Reported measurements

composition, source, volume of the conventional unit cell [Å³]
"HgPt2Se3 (P-3m1, Z = 2, powder X-ray diffraction)", lab-measured, 247.6
"CuFe2Ge2 (orthorhombic, Pmma, 10 atoms per cell, 300 K, powder X-ray diffraction)", lab-measured, 134.3
"RbTi2P3O12 (R-3c, hexagonal axes, Z = 6, 295 K, diffraction)", lab-measured, 1400
"K7NbAs4 (Pmn21, 24 atoms per cell, diffraction)", lab-measured, 775.6
"DyCo3B2 (P6/mmm, 6 atoms per cell, diffraction)", lab-measured, 66.14
"C3H7O2N (P212121, Z = 4, 295 K, diffraction)", lab-measured, 431.2
"CeAl2 (cubic Laves, Fd-3m, 24 atoms per cell, 298 K, X-ray diffraction)", lab-measured, 522.6
"YbSbAu (P63mc, Z = 2, diffraction)", lab-measured, 137.2